Calculated properties

formula	space group	case	functional	mean atomic volume [Å³/atom]	observed
PbZnHg2S4	I-42m, no. 121	-	PET-MAD-S 1.6 (machine-learned potential)	26	-
La7YO12	Pm, no. 6	+1.6% biaxial strain in the (001) plane	r2SCAN meta-GGA	16	-
Ru2B3	P6_3/mmc, no. 194	-1% biaxial strain in the (11-20) plane	r2SCAN meta-GGA	9	unstrained Ru2B3 (P63/mmc): volume 9.36 Å³/atom (diffraction)
Ca2CdIn	P4/mmm	-	r2SCAN-L	28	-
K3Tb2BiTe6	C2/m	-	r2SCAN+rVV10	36	-
Ti2VRh	P4/mmm	-	PET-OMat-S (machine-learned potential)	15	-
Si2N2Te	Cmc21	-	r2SCAN meta-GGA	16	-
SrHfO3	Cmcm, no. 63	+3% biaxial strain in the (001) plane	r2SCAN-L	14	-